Computed values

PET-OMAD-S (machine-learned potential) predicts that B2 ScAg (+2% uniaxial strain along [001]) has a lowest ω_opt(Γ) (< 0 if imaginary) of 169.0 cm-1.
r2SCAN gives TiIn2 in P4/mmm (remark: doubtful: it includes the strain energy of another functional's geometry) a ΔH_f of -0.18 eV per atom.
r2SCAN+rVV10 predicts that HfNbTe in P4/nmm has an energy relative to competing phases of 28 meV/atom and a D(E_F) of 0.72 per eV per atom.
HSE06+D3 predicts that Hg(IO3)2 in P21 has a magnetic moment per atom of 0.00 μB/atom.
optB86b-vdW predicts that a 2D sheet of CuSnO2 (-0.8% uniaxial strain in its plane, at right angles to a shortest lattice vector) has a theoretical E_g of 0.00 eV.
r2SCAN predicts that Rb2Po2O5 in P21/c has a mass density of 6.46 g/cm³, an energy relative to competing phases of -18 meV/atom and a cohesive energy (E_coh) of 3.57 eV per atom.
MACE-MPA-0 (machine-learned potential) predicts that NbCu in P63/mmc has a lowest ω_opt(Γ) (< 0 if imaginary) of 96.99 cm-1.
LDA gives AgIr3 in Pm-3m a mean atomic volume of 14.3 Å^3/atom.
PBEsol gives CsCl-type CsBr in Pm-3m (at 2 GPa) an average electron effective mass of 0.49 m_e.
DD-r2SCANH with spin-orbit coupling predicts that Ag5PSe4Cl2 in Amm2 has a theoretical E_g of 2.11 eV.
r2SCAN predicts that CsLiZn2Se3 in P2221 has a theoretical direct band gap of 2.20 eV.
HSE06 predicts that Mg4P2Te in I-4m2 has a theoretical E_g of 2.52 eV.
r2SCAN gives Cu3Tc4O12 in Im-3 (no spin) a ΔH_f of -1.32 eV per atom.
PBE predicts that SrHgO2 in R-3m has a ΔH_f of -1.71 eV per atom.
r2SCAN+rVV10 gives Sc2BPS6 in P-3 a theoretical E_g of 1.73 eV.
r2SCAN+U+rVV10 predicts that thortveitite-type manganese pyrovanadate has a mass density of 3.90 g/cm³. As measured, Mn2V2O7 (C2/m) has a density of 3.79 g/cm³ (thortveitite type, pycnometry).
B3LYP predicts that Na2Cr2O7 (sodium dichromate) in C2/m has a theoretical E_g of 4.31 eV.
HSE06 gives NaSbP2S6 in P21 a theoretical direct band gap of 3.10 eV.
PBEsol predicts that KAg3Cl4 in Pm-3m (remark: doubtful) has an ε(0) of 21.8.
r2SCAN+rVV10 gives Ba2CuO3 in Immm a mean atomic volume of 16.8 Å^3/atom.
optB86b-vdW gives HfZrAsI2 in P3m1 a theoretical E_g of 0.00 eV.
r2SCAN+rVV10 gives LaPtSn in F-43m a mean atomic volume of 26.6 Å^3/atom. As measured, LaPtSn (Pnma) has a volume of 23.63 Å³/atom (diffraction).
PET-MAD-S 1.6 (machine-learned potential) gives TiWN in P4/nmm a lowest ω_opt(Γ) (< 0 if imaginary) of 76.99 cm-1.
r2SCAN gives GdRuSi2 in P21/m a ΔH_f of -0.88 eV per atom.
DD-RSH-CAM with spin-orbit coupling predicts that HgTaO3 in P-31m has a theoretical DD-RSH-CAM direct–fundamental gap difference E_g,dir − E_g of 0.13 eV.
PBEsol gives Ti2CO2 in I-4m2 (at 9 GPa) a lowest ω_opt(Γ) (< 0 if imaginary) of 132.8 cm-1.
r2SCAN+rVV10 gives AgPtTe4 in P-3m1 a ΔH_f of -0.17 eV per atom.
LDA gives NaLi2Bi in Fm-3m a mean atomic volume of 19.7 Å^3/atom.
r2SCAN predicts that Li2MnAgP2 in P42/mcm has a mass density of 4.01 g/cm³, an energy relative to competing phases of 84 meV/atom, a cohesive energy (E_coh) of 3.17 eV per atom and a D(E_F) of 0.17 per eV per atom.
r2SCAN predicts that NaAsS2 in P21/c has a r2SCAN high-frequency relative permittivity of 5.63.
HSE06 predicts that LiAlC in Pnma has a theoretical direct band gap of 1.65 eV, a mass density of 2.56 g/cm³ and an energy relative to competing phases of -45 meV/atom.
r2SCANh predicts that KNiO2 in C2/m has a r²SCANh bandgap E_g of 1.83 eV and a minimum direct gap minus fundamental gap from r2SCANh of 0.17 eV.